## wurtzite zinc telluride, under 4.5 GPa
LDA results
volume per atom: 24.9 Å³/atom
measured: ZnTe (P63mc) at ambient pressure: volume 27.59 Å³/atom (diffraction)

## BaCuIrS3 [Cmcm, no. 63]
r²SCAN results
volume per atom: 19.7 Å³/atom

## Bi2SnSe4 [P3m1, no. 156]
r2SCAN+rVV10 results
volume per atom: 29.4 Å³/atom

## Ni6Al3Si [R3m]
r²SCAN results
volume per atom: 11.2 Å³/atom

## omega-titanium
r²SCAN results
volume per atom: 17.0 Å³/atom
measured: Ti (P63/mmc): volume 17.64 Å³/atom (diffraction)

## osarsite (OsAsS)
rev-vdW-DF2 results
volume per atom: 16.7 Å³/atom

## LiCrGeO4 [P-4m2, no. 115]
HSE06 results
volume per atom: 9.8 Å³/atom

## Cd2PbAs2 [P-3m1]
r2SCAN+rVV10 results
volume per atom: 25.0 Å³/atom